The first ionization potential is 6.18 eV for Tm, 11.26 eV for C, 5.86 eV for Tb, 6.03 eV for Pu, 13.62 eV for O, 9.79 eV for As, 10.45 eV for I, 5.97 eV for Am, 6.75 eV for V and 7.43 eV for Mn.